Crystal & Space group & System & Method & Volume per atom [Å³/atom] & experiment \\
\hline
CuInO3 & Pnma & - & r2SCAN+U & 10.3 & - \\
Ba2PtAgN & P4/mmm, No. 123 & - & optB88-vdW & 25.8 & - \\
Mg8PtIn5 & I-4m2, No. 119 & - & r2SCAN & 22.4 & - \\
SrY2Zn3 & P4/mmm, No. 123 & - & r2SCAN & 24.6 & - \\
NaCl-type InTe & - & - & MS2 & 29.1 & volume 29.22 Å³/atom (diffraction) \\
orthorhombic LiInS2 & - & - & LAK & 23.4 & volume 22.43 Å³/atom (diffraction) \\
NbV2Pd8 & C2/m, No. 12 & - & r2SCAN & 14.9 & - \\
RbOsBr6 & R-3m, No. 166 & under an applied pressure of 1 GPa & GAM & 35.1 & - \\
Sn2GeSi5 & R3m, No. 160 & - & PET-OMat-S (machine-learned potential) & 24.3 & - \\
La2AuGe3 & Fmmm, No. 69 & - & r2SCAN & 23.8 & - \\
Na2TiS3 & C2/m, No. 12 & - & r2SCAN & 19.5 & - \\
ZnMgSe2 & Cm, No. 8 & chemically ordered, Pm & PET-OMAD-S (machine-learned potential) & 24.2 & - \\